## orthorhombic scandium nickel silicide (Sc3Ni4Si4) (Immm, no. 71)
r2SCAN results
bulk modulus: 151 GPa

## L10 PtZn
PET-OMAD-S (machine-learned potential) results
bulk modulus: 187 GPa

## bcc Ta
PBEsol results
bulk modulus: 210 GPa
measured: bulk modulus 196.3 GPa

## tetragonal Eu-Mg-In compound EuMg2In5 (P4/mmm, no. 123)
PBE results
bulk modulus: 39 GPa

## Mg2RhAu (P4/mmm)
PET-OMAD-S (machine-learned potential) results
bulk modulus: 108 GPa

## hexagonal palladium platinum boride (PdPt2B2) (P63/mmc, no. 194)
r2SCAN results
bulk modulus: 215 GPa

## trigonal Sr-Mg-Bi compound SrMg2Bi2 (P-3m1, no. 164)
r²SCAN+rVV10 results
bulk modulus: 38 GPa

## NbWCo6 (P-6m2)
PET-OMat-S (machine-learned potential) results
bulk modulus: 238 GPa

## Mo4S7Se (Cm)
PET-OMat-S+D3(BJ) (machine-learned potential) results
bulk modulus: 57 GPa

## fluorite-type PtAl2 (Fm-3m, no. 225)
r2SCAN results
bulk modulus: 143 GPa

## InGa2P3 (P63mc), on the lattice of InGa2As3
PBE results
bulk modulus: 35 GPa

## tetragonal Al-Ag compound AlAg (P4/nmm, no. 129)
PBEsol results
bulk modulus: 102 GPa

## antifluorite K2Se
PBEsol results
bulk modulus: 18 GPa

## rhombohedral TiSiC2 (R3m, no. 160)
PBEsol results
bulk modulus: 191 GPa

## hexagonal chromium boride (CrB2) (P63/mmc, no. 194)
PBE results
bulk modulus: 267 GPa
measured: CrB2 (P6/mmm): bulk modulus 240.2 GPa (single crystal, 300 K, rectangular parallelepiped resonance)

## tetragonal ordered Ga0.5Al0.5P (P-4m2, no. 115)
GFN1-xTB (tight binding) results
bulk modulus: 70 GPa